{"compound": "magnesium cadmium mercury telluride (MgCdHgTe3)", "space_group": "C2221", "method": "DFT (PBEsol)", "vt (polycrystal) [km s⁻¹]": 1.496, "Debye temperature ΘD from the average sound velocity [K]": 154.5}
{"compound": "thulium copper germanide (TmCu2Ge2)", "space_group": "I4/mmm", "method": "r2SCAN meta-GGA", "electron–phonon coupling constant λ": 0.25, "relative contribution of the three lowest phonon branches to λ [%]": 39, "SC transition temperature with 4f magnetism ignored [K]": 0.00, "anisotropic superconducting Tc neglecting 4f magnetic moments [K]": 0.00, "phonon-enhanced Sommerfeld coefficient [mJ/(K² mol of formula units)]": 2.8, "total DOS at the Fermi level (both spins) [per eV per atom]": 0.19}
{"compound": "Mg3W3Si4O10S6F2", "space_group": "P-1", "method": "r2SCAN+rVV10", "calculated band gap [eV]": 1.72}
{"compound": "InWO", "space_group": "P-3", "method": "r2SCAN meta-GGA", "E_f [eV per atom]": -0.95}
{"compound": "rubidium technetium fluoride (Rb2TcF6)", "space_group": "P-3m1", "system": "neutral Tc self-interstitial (Tc_i), 27-site supercell", "method": "DFT (PBEsol)", "maximum change in position of a host atom [Å]": 1.118}
{"compound": "AgTeF5", "space_group": "C2/c", "method": "r2SCAN meta-GGA", "E_f [eV per atom]": -1.79}
{"compound": "intermetallic Nb2MoZn6", "space_group": "P-3m1", "method": "r2SCAN meta-GGA", "magnetic moment [μ_B/atom]": 0.00}
{"compound": "SrCrO2", "space_group": "P4/mmm", "system": "on the lattice of SrCuO2", "method": "r2SCAN meta-GGA", "remark": "doubtful", "G_Hill [GPa]": 86.34, "Young's modulus (Voigt–Reuss–Hill average) [GPa]": 216.7, "C11 [GPa]": 367.7, "C12 [GPa]": 101.7, "C13 [GPa]": 72.13, "C33 [GPa]": 183.2}
{"compound": "C13H23ClO", "space_group": "P21", "method": "r2SCAN+rVV10 shifted to the HSE06 gap", "threshold energy for direct absorption of 1 per micrometer [eV]": 6.83, "calculated E_onset − Eg [eV]": 0.58, "threshold energy for direct absorption of 10 per micrometer [eV]": 8.34, "α at 589 nm (direct transitions only) [per μm]": 0.00, "theoretical maximum power conversion efficiency of a 0.5 μm thick solar cell from direct absorption [%]": 0.0}
{"compound": "(010) Sc31GaSe32S16 surface", "space_group": "C2/m", "method": "r2SCAN meta-GGA", "γ_surf [J m⁻²]": 0.48}
{"compound": "Eu2H2BrCl", "space_group": "P4mm", "method": "r2SCAN meta-GGA", "Vzz at the H nucleus [×10²¹ V/m²]": -0.027, "asymmetry parameter η of the H EFG tensor": 0.96, "unsigned quadrupole coupling constant (QCC) of H [MHz]": 0.0019, "highest H NQR frequency [MHz]": 0.0019, "Vzz at the Br nucleus [×10²¹ V/m²]": -0.58, "asymmetry parameter η of the Br EFG tensor": 0.00}
{"compound": "intermetallic Y3Mg3CuAg2", "space_group": "P-62m", "method": "r2SCAN meta-GGA", "hyperbolic window width [eV]": 0.00, "interband ε2 averaged over 800–2500 nm": 37}
{"compound": "Ni", "space_group": "Fm-3m", "expt.": "ordered moment = 0.62 μB (for Ni, neutron scattering)", "method": "rev-vdW-DF2", "spin moment of nickel [Bohr magnetons]": 0.64}
{"compound": "hexagonal Sc5Si3(10-10)/orthorhombic PbZrO3(100) Schottky contact", "method": "r2SCAN+rVV10 with HSE06 band edges", "remark": "this method failed a lab check: a barrier's change between two metals on one substrate", "electron injection barrier [eV]": 1.17, "hole injection barrier [eV]": 2.36}
{"compound": "indium aluminum molybdenum oxide (In2AlMoO6)", "space_group": "R3", "method": "r2SCAN+U", "Vzz at the Al nucleus [×10²¹ V/m²]": 0.165, "asymmetry parameter η of the Al EFG tensor": 0.01, "unsigned quadrupole coupling constant (QCC) of Al [MHz]": 0.584, "highest Al NQR frequency [MHz]": 0.175, "Vzz at the Mo nucleus [×10²¹ V/m²]": 0.37, "asymmetry parameter η of the Mo EFG tensor": 0.05}
{"compound": "intermetallic ScRhIn2", "space_group": "Cmcm", "method": "r2SCAN meta-GGA", "minimum Sc–Rh interatomic distance [Å]": 2.68, "minimum Rh–In interatomic distance [Å]": 2.75}